We ran DFT-r2SCAN on the Ba-Pt-Al compound BaPt₃Al₂ (space group P6/mmm, hexagonal) and found that its E above hull is 5 meV per atom, its E_coh per atom is 5.41 eV atom⁻¹, its N(E_F) is 0.36 per eV per atom, its bare electronic specific heat coefficient γ is 5.10 mJ/(mol K²), its volumetric mass density is 11.3 g cm⁻³ and its formation energy with SOC is -1.003 eV atom⁻¹. We ran PBEsol+DMFT on the nickel silicide NiSi (space group Pmmn, orthorhombic) and found that its γ is 1.336 mJ/(mol K²). When NiSi (Pnma) is measured, the Sommerfeld coefficient is 1.73 mJ/(mol K²). We ran DFT-r2SCAN on the La-Mg-Au-Sn compound La₂MgAu₄Sn (space group P3̄m1, trigonal) and found that its E above hull is 62 meV per atom, its E_coh per atom is 4.11 eV atom⁻¹, its N(E_F) is 0.83 per eV per atom, its bare electronic specific heat coefficient γ is 15.60 mJ/(mol K²), its volumetric mass density is 10.55 g cm⁻³ and its formation energy with SOC is -0.804 eV atom⁻¹. We ran PBEsol+DMFT on the lutetium nickel selenide LuNi₆Se₈ (space group Fm3̄m, cubic) (lattice fixed to that of LuCu₆Se₈) and found that its γ is 556.2 mJ/(mol K²). When the platinum palladium silicide Pt₂PdSi (space group Fmmm, orthorhombic) is calculated with PBEsol+DMFT, the γ is 1.748 mJ/(mol K²). When the Sr-Au compound SrAu₃ (space group Pnma, orthorhombic) is calculated with DFT-r2SCAN, the E above hull is 29 meV per atom, the E_coh per atom is 3.62 eV atom⁻¹, the N(E_F) is 0.26 per eV per atom, the bare electronic specific heat coefficient γ is 2.48 mJ/(mol K²), the volumetric mass density is 12.25 g cm⁻³ and the formation energy with SOC is -0.605 eV atom⁻¹. We ran DFT-r2SCAN on the nickel indium phosphide Ni₇InP₂ (space group I4/mmm, tetragonal) and found that its E above hull is 20 meV per atom, its E_coh per atom is 4.56 eV atom⁻¹, its N(E_F) is 0.56 per eV per atom, its bare electronic specific heat coefficient γ is 13.2 mJ/(mol K²) and its volumetric mass density is 8.12 g cm⁻³. We ran DFT-r2SCAN on TaRu6Al5 (space group Cmmm) and found that its E above hull is 0.0 meV per atom, its E_coh per atom is 6.07 eV atom⁻¹, its N(E_F) is 0.67 per eV per atom, its bare electronic specific heat coefficient γ is 19.1 mJ/(mol K²), its volumetric mass density is 9.32 g cm⁻³ and its formation energy with SOC is -0.760 eV atom⁻¹. When In₂SbBi (space group I4̄2d, tetragonal) is calculated with DFT-PBEsol, the lowest ω_opt(Γ) (< 0 if imaginary) is 25.60 cm⁻¹, the linear CTE α_avg (300 K) is 3.813 10⁻⁶/K, the Grüneisen parameter at 300 K is 0.401, the heat capacity C_p at 300 K is 97.40 J/(mol K) and the absolute entropy at 298.15 K is 191.68 J/(mol K). We ran PBEsol+DMFT on a thin film exposing the (101̄0) face of Sc-Ga compound Sc₃Ga (approximately 11 Å thick, with Ti on the outermost Sc sites) and found that its γ is 24.636 mJ/(mol K²). We ran DFT-r2SCAN on Ba3HfSn2O9 (space group P-3m1) and found that its constant-volume heat capacity at 50 K is 64 J/(mol K), its constant-volume heat capacity at 100 K is 158 J/(mol K), its constant-volume heat capacity at 200 K is 261 J/(mol K), its constant-volume heat capacity at 298 K is 309 J/(mol K), its constant-volume heat capacity at 600 K is 354 J/(mol K) and its constant-volume heat capacity at 1000 K is 366 J/(mol K). We ran DFT-r2SCAN on CsNa3P4O12·4H2O (space group Imm2) and found that its constant-volume heat capacity at 50 K is 106 J/(mol K), its constant-volume heat capacity at 100 K is 230 J/(mol K), its constant-volume heat capacity at 200 K is 387 J/(mol K), its constant-volume heat capacity at 298 K is 483 J/(mol K), its constant-volume heat capacity at 600 K is 624 J/(mol K) and its constant-volume heat capacity at 1000 K is 694 J/(mol K). We ran r2SCAN+rVV10 on B₂O₃ glass (remark: a learned potential made the glass) and found that its S_vib at T = 300 K is 1.61 k_B per atom and its zero-point energy per atom is 132 meV per atom. We ran PBEsol+DMFT on a (110) slab of chromium carbide Cr₃C₂ (space group Cmcm, orthorhombic) (film thickness 8.0 Å) and found that its γ is 18.130 mJ/(mol K²). When the Y-Mg-Rh compound YMgRh₄ (space group F4̄3m, cubic) is calculated with DFT-r2SCAN, the E above hull is 1 meV per atom, the E_coh per atom is 5.15 eV atom⁻¹, the N(E_F) is 0.64 per eV per atom, the bare electronic specific heat coefficient γ is 9.12 mJ/(mol K²) and the volumetric mass density is 8.67 g cm⁻³. When the Zn-Ga-Al compound Zn₅GaAl₂ (space group Immm, orthorhombic) is calculated with DFT-r2SCAN, the E above hull is 118 meV per atom, the E_coh per atom is 2.05 eV atom⁻¹, the N(E_F) is 0.31 per eV per atom, the bare electronic specific heat coefficient γ is 5.92 mJ/(mol K²) and the volumetric mass density is 5.90 g cm⁻³.